crystal, space group, case, method, result, measured
rock-salt BaSe, Fm-3m, ε_biax = +1% in the (001) plane, GGA-PBEsol, Voigt–Reuss–Hill shear modulus 22.13 GPa; Hill-averaged Young's modulus 55.45 GPa; E_strain 1.972 meV per atom; half-trace of the in-plane stress tensor (compression negative) 0.962 GPa; Poisson's ratio from the Hill-averaged bulk and shear moduli 0.253, -
Hg2TeS, P-4m2, -, GGA-PBEsol, Voigt–Reuss–Hill shear modulus 11.73 GPa; Hill-averaged Young's modulus 32.59 GPa; highest zone-center phonon frequency of the computed cell 236.0 1/cm; HgTe–HgS mixing energy (F-43m endmembers as reference) 31.09 meV per atom; Poisson's ratio from the Hill-averaged bulk and shear moduli 0.390; polycrystalline longitudinal sound velocity 2.885 km/s, -
In3Ga4AlN8, Pm, -, PET-OMat-S (machine-learned potential), Voigt–Reuss–Hill shear modulus 81.65 GPa; Hill-averaged Young's modulus 206.7 GPa; Poisson's ratio from the Hill-averaged bulk and shear moduli 0.266; empirically estimated Vickers hardness 12.33 GPa, -
MoZrTiN₃ (molybdenum zirconium titanium nitride), I4mm, -, SevenNet-0 (machine-learned potential), Voigt–Reuss–Hill shear modulus 68.38 GPa; Hill-averaged Young's modulus 187.2 GPa; elastic tensor component C11 384.4 GPa; elastic tensor component C12 278.4 GPa; elastic tensor component C13 128.1 GPa; elastic tensor component C33 344.2 GPa, -
pyrite-type PdSb₂, -, -, PET-OMAD-S (machine-learned potential), Voigt–Reuss–Hill shear modulus 34.15 GPa; Hill-averaged Young's modulus 91.48 GPa; elastic tensor component C11 149.3 GPa; elastic tensor component C12 67.66 GPa; elastic tensor component C44 30.30 GPa; Poisson's ratio from the Hill-averaged bulk and shear moduli 0.339, -
cubic ZnS, -, 2.5 GPa, GGA-PBEsol, Voigt–Reuss–Hill shear modulus 34.68 GPa; Hill-averaged Young's modulus 92.26 GPa; elastic tensor component C11 117.9 GPa; elastic tensor component C12 76.84 GPa; elastic tensor component C44 49.28 GPa, "ZnS (F-43m) at ambient pressure: Young's modulus 74.5 GPa (Cleartran); ZnS (cubic ZnS structure, F-43m) at ambient pressure: C44 46.2 GPa; ZnS (cubic, F-43m) at ambient pressure: shear modulus 33 GPa (polycrystal, 293 K, isotropic average from single-crystal data), C11 103.2 GPa (single crystal), C12 65.3 GPa (293 K)"
ZnCdC2O6, R-3, -, PET-OMAD-S (machine-learned potential), Voigt–Reuss–Hill shear modulus 43.12 GPa; Hill-averaged Young's modulus 114.9 GPa; highest zone-center phonon frequency of the computed cell 1383 1/cm; CdCO₃–ZnCO₃ mixing energy (R-3c endmembers as reference) -0.529 meV per atom; Poisson's ratio from the Hill-averaged bulk and shear moduli 0.332; polycrystalline longitudinal sound velocity 5.981 km/s, -
Rh3Cu, P-6m2, -, PET-OMAD-S (machine-learned potential), Voigt–Reuss–Hill shear modulus 114.7 GPa; Hill-averaged Young's modulus 298.2 GPa; elastic tensor component C11 449.2 GPa; elastic tensor component C12 153.4 GPa; elastic tensor component C13 160.2 GPa; elastic tensor component C33 399.8 GPa, -
CsCl-type ScPt, -, -, PET-OMAD-S (machine-learned potential), Voigt–Reuss–Hill shear modulus 40.79 GPa; Hill-averaged Young's modulus 111.3 GPa; elastic tensor component C11 168.4 GPa; elastic tensor component C12 121.6 GPa; elastic tensor component C44 59.24 GPa; Poisson's ratio from the Hill-averaged bulk and shear moduli 0.365, -
NaSnN (sodium tin nitride), P6₃mc, -, PET-OMAD-S (machine-learned potential), Voigt–Reuss–Hill shear modulus 40.61 GPa; Hill-averaged Young's modulus 98.28 GPa; elastic tensor component C11 162.6 GPa; elastic tensor component C12 37.62 GPa; elastic tensor component C13 9.36 GPa; elastic tensor component C33 95.93 GPa, -
BiSb₅Te₆, P3m1, -, PET-OMAD-S+D3(BJ) (machine-learned potential), Voigt–Reuss–Hill shear modulus 20.98 GPa; Hill-averaged Young's modulus 55.06 GPa; elastic tensor component C11 75.17 GPa; elastic tensor component C12 28.42 GPa; elastic tensor component C13 42.40 GPa; elastic tensor component C33 62.32 GPa, -
GaInN₂ (gallium indium nitride), P-4m2, -, GGA-PBEsol, Voigt–Reuss–Hill shear modulus 73.06 GPa; Hill-averaged Young's modulus 189.9 GPa; elastic tensor component C11 279.4 GPa; elastic tensor component C12 62.00 GPa; elastic tensor component C13 130.2 GPa, -
Ba₂TeSe, P4/mmm, -, PET-OMAD-S (machine-learned potential), Voigt–Reuss–Hill shear modulus 18.07 GPa; Hill-averaged Young's modulus 46.04 GPa; highest zone-center phonon frequency of the computed cell 121.3 1/cm; BaSe–BaTe mixing energy (Fm-3m endmembers as reference) 32.79 meV per atom; Poisson's ratio from the Hill-averaged bulk and shear moduli 0.274; polycrystalline longitudinal sound velocity 3.357 km/s, -
MgZnO2, P3m1, -0.75% biaxial strain in the (0001) plane, GGA-PBEsol, Voigt–Reuss–Hill shear modulus 42.27 GPa; Hill-averaged Young's modulus 115.0 GPa; elastic tensor component C11 201.3 GPa; elastic tensor component C12 117.5 GPa; elastic tensor component C13 102.0 GPa, -
HgZnSeTe, R3m, -, GGA-PBEsol, Voigt–Reuss–Hill shear modulus 16.97 GPa; Hill-averaged Young's modulus 45.58 GPa; elastic tensor component C11 70.80 GPa; elastic tensor component C12 34.46 GPa; elastic tensor component C13 34.65 GPa; elastic tensor component C33 88.74 GPa, -
In₄P₃As, I-42m, -, PET-OMAD-S (machine-learned potential), Voigt–Reuss–Hill shear modulus 30.13 GPa; Hill-averaged Young's modulus 77.78 GPa; elastic tensor component C11 87.52 GPa; elastic tensor component C12 49.20 GPa; elastic tensor component C13 49.05 GPa; elastic tensor component C33 87.63 GPa, -
CsBr (cesium bromide), Pm-3m, in the unit cell of CsCl, r2SCAN meta-GGA, Voigt–Reuss–Hill shear modulus 15.44 GPa; Hill-averaged Young's modulus 39.49 GPa; elastic tensor component C11 46.23 GPa; elastic tensor component C12 21.49 GPa; elastic tensor component C44 17.91 GPa, "CsBr (Pm-3m): C11 34.4 GPa (at 4.2 K, on a single crystal), C12 10.3 GPa (at 4.2 K, on a single crystal); unstrained CsBr (CsCl type, Pm-3m): shear modulus 8.9 GPa (single crystal, 286 K, Hill average of single-crystal constants, ultrasonic pulse); unstrained CsBr (cubic, Pm-3m): Young's modulus 23 GPa (293 K, polycrystal average from single-crystal data)"
Mo₂AsN, P-6m2, -, PET-OMAD-S (machine-learned potential), Voigt–Reuss–Hill shear modulus 122.0 GPa; Hill-averaged Young's modulus 315.6 GPa; elastic tensor component C11 380.4 GPa; elastic tensor component C12 157.5 GPa; elastic tensor component C13 177.3 GPa; elastic tensor component C33 535.4 GPa, -
VZrCSi, P4/mmm, -, MACE-MPA-0 (machine-learned potential), Voigt–Reuss–Hill shear modulus 64.35 GPa; Hill-averaged Young's modulus 164.5 GPa; elastic tensor component C11 265.3 GPa; elastic tensor component C12 159.8 GPa; elastic tensor component C13 29.42 GPa; elastic tensor component C33 199.7 GPa, -
NaTaAs2, R-3m, -, SevenNet-l3i5 (machine-learned potential), Voigt–Reuss–Hill shear modulus 16.22 GPa; Hill-averaged Young's modulus 43.23 GPa; elastic tensor component C11 72.14 GPa; elastic tensor component C12 29.47 GPa; elastic tensor component C13 34.13 GPa; elastic tensor component C33 51.89 GPa, -
CdHgS₂ (cadmium mercury sulfide), P3m1, -, GGA-PBEsol, Voigt–Reuss–Hill shear modulus 16.40 GPa; Hill-averaged Young's modulus 45.14 GPa; elastic tensor component C11 84.59 GPa; elastic tensor component C12 53.18 GPa; elastic tensor component C13 44.82 GPa, -
Ca2PbN2, I4/mmm, -, PET-OMat-S (machine-learned potential), Voigt–Reuss–Hill shear modulus 53.99 GPa; Hill-averaged Young's modulus 132.3 GPa; elastic tensor component C11 159.1 GPa; elastic tensor component C12 46.34 GPa; elastic tensor component C13 39.71 GPa; elastic tensor component C33 152.1 GPa, -
Ga₄AlAs₂PSb₂, Cm, -, PET-OMAD-S+D3(BJ) (machine-learned potential), Voigt–Reuss–Hill shear modulus 34.32 GPa; Hill-averaged Young's modulus 87.55 GPa; highest zone-center phonon frequency of the computed cell 367.1 1/cm; Ga₄AlAs₃Sb₂–Ga₄AlP₃Sb₂ mixing energy (Cm endmembers as reference) 2.718 meV per atom, -
AlBPSb, P3m1, +0.8% [0001] uniaxial strain, GGA-PBEsol, Voigt–Reuss–Hill shear modulus 58.64 GPa; Hill-averaged Young's modulus 144.0 GPa; elastic tensor component C11 180.6 GPa; elastic tensor component C12 47.79 GPa; elastic tensor component C13 30.17 GPa, -